Simulation summary

When monoclinic MgGa2TeO6 (C2/c, No. 15) is calculated with hybrid DFT (HSE06), the calculated band gap is 4.3 eV.

When orthorhombic NaLiAl3SbTe4 (Imm2, No. 44) is calculated with hybrid DFT (HSE06), the calculated band gap is 1.9 eV.

When orthorhombic Sc6Ru3Pt2 (Immm, No. 71) is calculated with hybrid DFT (HSE06), the calculated band gap is 0.0 eV.

We ran hybrid DFT (HSE06) on monoclinic CuGaTeS (Cc, No. 9) and found that its calculated band gap is 1.6 eV.

We ran hybrid DFT (HSE06) on orthorhombic La3Pd2Au9 (Immm, No. 71) and found that its calculated band gap is 0.0 eV.

We ran hybrid DFT (HSE06) on chalcopyrite ZnSiN2 (+2% (110) biaxial strain) and found that its calculated band gap is 4.5 eV.

When ZrWMoO7 (P-1) is calculated with DFT (r2SCAN), the calculated band gap is 0.0 eV.

We ran HISS on tetragonal MgCdSc8Zr2 (I4/mmm, No. 139) (+0.8% (110) biaxial strain) and found that its calculated band gap is 0.0 eV.

We ran DFT (r2SCAN) on rhombohedral AuVSe2 (R-3m, No. 166) (at 15 GPa) and found that its calculated band gap is 0.0 eV.

We ran hybrid DFT (HSE06) on trigonal Cs3BaMg2Br9 (P-3m1, No. 164) and found that its calculated band gap is 4.9 eV.

We ran hybrid DFT (HSE06) on tetragonal CdZn2Se2Br2 (P-4m2, No. 115) and found that its calculated band gap is 2.7 eV.

When tetragonal MoAu4 (I4/mmm, No. 139) is calculated with hybrid DFT (HSE06), the calculated band gap is 0.0 eV.

We ran DFT (r2SCAN) on rhombohedral ScSnO2 (R-3m, No. 166) and found that its calculated band gap is 0.0 eV.

When Pb2TmSbO6 (C2/m) is calculated with DFT (r2SCAN) (remark: 4f levels left out), the calculated band gap is 2.8 eV.

When monoclinic AuS (C2/m, No. 12) is calculated with hybrid DFT (HSE06), the calculated band gap is 0.6 eV.

When beta-TeO3 is calculated with PBEsol+D3(BJ), the calculated band gap is 1.4 eV. In experiments on it, the band gap is 3.25 eV (VF3-type rhombohedral (phase I, beta-TeO3), powder).